Simulation summary

Task: estimate the r²SCAN+rVV10 with HSE06 band edges result for R-3 CaPtF6(01-12) on Pna21 MgGeN2(010).
Answer: valence-band offset (CaPtF6 minus MgGeN2) -1.98 eV and conduction-band offset (CaPtF6 minus MgGeN2) -1.50 eV

Task: estimate the r²SCANh result for Bi2WO6 (Aea2) (-1.5% biaxial strain in the (001) plane).
Answer: calculated lowest direct band-gap energy E_dir 3.314 eV

As measured, CuTbAs2 (P4/nmm) has a volume of 18.83 Å³/atom (293 K, diffraction).
Task: estimate the GGA-PBEsol result for CuTbAs2 (P4/nmm, #129).
Answer: average volume per atom 18.1 Å^3/atom

Q: What does GGA-PBEsol give for Ni8Cd (I4/mmm) (remark: without LO-TO splitting)?
A: The highest optical phonon frequency at Γ is 279 cm-1.

Q: What does r²SCAN give for In2IrSc (Cmcm, #63)?
A: The minimum scandium–iridium bond distance d_min is 2.70 Å and the minimum iridium–indium bond distance d_min is 2.77 Å.

Q: What does r²SCAN give for the O–S complex (O_N–S_N) in AlN?
A: The E_bind (positive if bound) for O_N⁺¹ + S_N⁺¹ ⇌ (O_N-S_N)⁺² is -0.46 eV and the E_bind (positive if bound) for O_N⁻¹ + S_N⁺¹ ⇌ (O_N-S_N)⁰ is 1.24 eV.

Q: What does r²SCAN+rVV10 give for a-Al0.68Si0.32O0.99N0.45 (remark: a learned potential made the glass)?
A: The mass density is 3.04 g/cc.

Task: estimate the r²SCAN+rVV10 result for YNa2SbTe4 (P2/m, #10).
Answer: CBM effective mass 0.24 m_e

Q: What does r²SCAN give for CoFeTiSc (F-43m, #216)?
A: The maximum sphere-projected spin moment is 1.13 Bohr magnetons.

Q: What does r²SCAN+U give for CrSrNaF6 (P21/c, #14)?
A: The elastic modulus c11 is 88.9 GPa, the elastic modulus c12 is 47.7 GPa, the elastic modulus c13 is 33.3 GPa, the elastic modulus c22 is 92.9 GPa, the elastic modulus c23 is 41.2 GPa and the elastic modulus c33 is 72.7 GPa.

Task: estimate the CHGNet 0.3.0 (machine-learned potential) result for Gd2BiO2 (I4/mmm) (+2% biaxial strain in the (001) plane).
Answer: frequency of the lowest Γ-point optical mode (negative values denote imaginary frequencies) 26.09 cm-1

Task: estimate the r²SCAN+rVV10 result for U3PbCs3Se8 (R-3m, #166).
Answer: net spin moment 0.47 μB per atom

Task: estimate the r²SCAN result for AlGaPd2 (P21, #4).
Answer: Al quadrupolar coupling constant C_Q (absolute value) 6.74 MHz and frequency of the uppermost Al NQR line 2.01 MHz

Q: What does r²SCAN+U give for TiCu2F8 (C2/m, #12)?
A: The Ti quadrupolar coupling constant C_Q (absolute value) is 18.1 MHz and the frequency of the uppermost Ti NQR line is 3.84 MHz.

Q: What does r²SCAN+rVV10 give for C10H8ClCuN2S (P-1)?
A: The elastic modulus c11 is 29.8 GPa, the elastic modulus c12 is 11.1 GPa, the elastic modulus c13 is 9.4 GPa, the elastic modulus c22 is 22.3 GPa, the elastic modulus c23 is 9.3 GPa and the elastic modulus c33 is 35.2 GPa.

Q: What does r²SCAN give for a neutral interstitial He atom (He_i) in CuAgK2F6 (I4/mmm, #139) (30-site supercell, all Δμ = 0 relative to the elemental phases)?
A: The defect formation enthalpy ΔH_f is 0.66 eV.